| Compound | Symmetry | System | Theory | Result | measured |
|---|---|---|---|---|---|
| Ge₂IrPd | Pmc2₁, #26 | - | r²SCAN | calculated band gap with spin-orbit coupling 0.00 eV | - |
| Au₃Bi₂Sb | Cmcm, #63 | - | HSE06 | calculated band gap with spin-orbit coupling 0.00 eV | - |
| AuC₂CuV₄ | P6̄m2, #187 | - | r²SCAN | calculated band gap with spin-orbit coupling 0.00 eV | - |
| AuBa₂Sb₂ | C2/m, #12 | - | HSE06 | calculated band gap with spin-orbit coupling 0.00 eV | - |
| SnₓGe₁₋ₓO₂ (x = 0.5) | P4₂/mnm, #136 | chemically disordered alloy | HSE06 | calculated band gap with spin-orbit coupling 3.02 eV; calculated gap bowing 1.09 eV | - |
| Fe₂Ge₂Yb | I4/mmm, #139 | - | r²SCAN | calculated band gap with spin-orbit coupling 0.00 eV | band gap 0 eV (a metal, no gap) |
| Ba₂BiSb₂ | Immm, #71 | - | r2SCAN+rVV10 | calculated band gap with spin-orbit coupling 0.00 eV | - |
| CaCs₃Np₃S₈ | R3̄m, #166 | - | r2SCAN+rVV10 | calculated band gap with spin-orbit coupling 0.08 eV | - |
| CuSbZn | F4̄3m, #216 | - | HSE06 | calculated band gap with spin-orbit coupling 0.00 eV | - |
| AuBaIn₂Sn | I4mm, #107 | - | r²SCAN | calculated band gap with spin-orbit coupling 0.00 eV | - |
| GdThAu2 | Pmn21 | - | r²SCAN | calculated band gap with spin-orbit coupling 0.00 eV | - |
| RuSn₃Y | I4mm, #107 | - | r²SCAN | calculated band gap with spin-orbit coupling 0.00 eV | - |